[DFT (r2SCAN)] orthorhombic Ca3SnH2 (calcium tin hydride) (Cmcm): elastic constant C44 = 33.1 GPa, elastic constant C55 = 40.7 GPa, elastic constant C66 = 24.8 GPa
[hybrid DFT (HSE06)] orthorhombic NiTiSb2O8 (Cmmm): largest local magnetic moment (spin contribution) = 1.739 μB
[DFT (r2SCAN)] orthorhombic intermetallic La2CuAu (Pmn2_1): density of states at the Fermi level with spin-orbit coupling = 0.54 per eV per atom
[DFT (r2SCAN)] B2 ScZn (Pm-3m): averaged Sc self-IFC = 99 N/m, averaged Zn self-IFC = 65 N/m
[hybrid DFT (HSE06)] rhombohedral RbSmS2 (rubidium samarium sulfide) (R-3m), conduction-band electrons: thermoelectric power (TEP) at 900 K with doping of 1e+18 per cubic centimetre = -675 μV/K, thermoelectric power (TEP) at 900 K with doping of 1e+19 per cubic centimetre = -477 μV/K, thermoelectric power (TEP) at 900 K with doping of 1e+20 per cubic centimetre = -282 μV/K, thermoelectric power (TEP) at 900 K with doping of 1e+21 per cubic centimetre = -114 μV/K
[Boltzmann equation in r²SCAN] chalcopyrite BeGeP2: ratio of coherence conductivity κ_c to total lattice thermal conductivity κ_L at 300 K (BTE with the r2SCAN functional) = 0.36 %, ratio of maximum to minimum directional lattice thermal conductivity at 300 K from the Boltzmann transport equation with the r2SCAN functional = 1.05, lattice thermal conductivity along the least conductive direction at 300 K (BTE, r2SCAN) = 66.38 W m-1 K-1, average phonon broadening relative to mode frequency at 300 K from the BTE with the r2SCAN functional = 0.21 %, mean κ_lat at T = 300 K obtained by solving the phonon Boltzmann equation with r2SCAN force constants = 67.59 W m-1 K-1
[r²SCAN+rVV10] triclinic C16H16CoN2O4 (P-1): bulk modulus B = 22 GPa
[rev-vdW-DF2] trigonal CVMo (P-3m1), 4/4 SL (remark: doubtful: it includes the strain energy of another functional's geometry): formation energy per atom = -0.3 eV atom⁻¹
[r²SCAN + spin-orbit coupling] BeSiAsP (I212121), electrons: maximum PF/τ at 300 K with a Seebeck coefficient of at least 100 μV/K in magnitude = 2.9 ×10¹⁰ W/(m K² s), maximum PF/τ at 600 K with a Seebeck coefficient of at least 100 μV/K in magnitude = 17 ×10¹⁰ W/(m K² s), maximum PF/τ at 900 K with a Seebeck coefficient of at least 100 μV/K in magnitude = 48 ×10¹⁰ W/(m K² s)
[DFT (r2SCAN)] KBaOsO4 (I4mm): energy above the ground-state hull = 3 meV/atom, cohesive energy E_c = 5.13 eV atom⁻¹, calculated density = 6.93 g cm⁻³, formation energy with SOC = -1.938 eV atom⁻¹
[DFT (r2SCAN)] SrAg2GaSn (I4mm): unscreened Drude plasma frequency ħω_p = 5.50 eV, minimum Drude plasma frequency over polarization directions = 4.88 eV, energy of the lowest-lying plasmon = 10.75 eV, −ε_1/ε_2 at 633 nm = 0.21, solar absorptance at zero transmittance = 40 %, VLT (10 nm film) = 40 %
[DFT (r2SCAN)] monoclinic FeS2I (C2/m), biaxially strained by +4.5% in the (001) plane: net spin moment = 0.0 Bohr magnetons per atom
[DFT (r2SCAN)] hexagonal KCuSe (potassium copper selenide) (P6_3/mmc): bulk modulus B = 40 GPa
[hybrid DFT (HSE06)] cubic Ag3PSe4 (P-43n), Sn at the P position, substituted fraction x = 1/4: theoretical maximum bandgap in the neighbourhood of the Fermi energy = 0.826 eV, theoretical energy separation between the highest filled and lowest empty states = 0.000 eV
[r²SCAN+rVV10] amorphous SiCaOxNy (Si:Ca = 56:44, O:N = 82:18) (remark: a learned potential made the glass; this method failed its lab check; its conductivities tend to be low): κ at 300 K in the Allen-Feldman model = 0.866 W m-1 K-1, thermal diffusivity coefficient at 300 K = 0.420 mm²/s
[r²SCAN+U+rVV10] triclinic Co4(TeO6)(TeO3)2 (P-1): maximum on-site magnetic moment = 2.93 μB, μ_0M_s = 0.00 T, energy of the lowest non-ferromagnetic order relative to the ferromagnetic state = -17 meV per magnetic atom
[DFT (r2SCAN)] orthorhombic intermetallic Ag5Zn6Al (Immm): absorptive part of the interband relative permittivity at 0.5 eV = 58, absorptive part of the interband relative permittivity at 0.75 eV = 39, absorptive part of the interband relative permittivity at 1 eV = 27, absorptive part of the interband relative permittivity at 1.25 eV = 27, absorptive part of the interband relative permittivity at 1.5 eV = 25, absorptive part of the interband relative permittivity at 2 eV = 18
[MACE-MPA-0 (machine-learned potential)] tetragonal intermetallic VAu5 (P4/mmm) (remark: not the ground state): C44 = 30.01 GPa, Hill-averaged Poisson ratio = 0.402, polycrystalline longitudinal sound velocity = 3.196 km/s, aggregate shear-wave velocity V_S = 1.296 km/s, Θ_D (elastic) = 168.9 K
[DFT (r2SCAN)] tetragonal intermetallic TiV3Mo4 (P4/mmm): ω_p = 7.34 eV, v_F,rms = 5.30 ×10⁵ m/s, figure of merit ρ_0λ = 5.63 ×10⁻¹⁶ Ω m², lowest plasma frequency ω_p = 7.24 eV, highest plasma frequency ω_p in any direction = 7.54 eV, ρλ along the most favorable axis = 5.49 ×10⁻¹⁶ Ω m²
[HSE06 + spin-orbit coupling] monoclinic Ba2Nb6O15(TeO3)2 (C2/m), conduction-band electrons: thermoelectric power (TEP) at 900 K with doping of 1e+18 per cubic centimetre = -769 μV/K, thermoelectric power (TEP) at 900 K with doping of 1e+19 per cubic centimetre = -570 μV/K, thermoelectric power (TEP) at 900 K with doping of 1e+20 per cubic centimetre = -372 μV/K, thermoelectric power (TEP) at 900 K with doping of 1e+21 per cubic centimetre = -177 μV/K
[DFT (LDA)] hexagonal TiZnGe (titanium zinc germanide) (P-6m2) (remark: without LO-TO splitting): highest phonon wavenumber at q = 0 (without LO–TO splitting) = 267 1/cm
[DFT (r2SCAN)] elpasolite Cs2LiYCl6 (Fm-3m): theoretical E_g (direct) = 5.485 eV [measured: band gap 7.5 eV (estimate from optical spectroscopy)]
[r²SCAN+rVV10] triclinic C13H13N4O7P (P-1): mean Bader effective charge Q_B of P = 3.74 e, mean Bader effective charge Q_B of O = -0.89 e, mean Bader effective charge Q_B of N = -0.23 e
[PBE0] monoclinic SrAuO2 (strontium gold oxide) (C2/m): average volume per atom = 16 Å^3/atom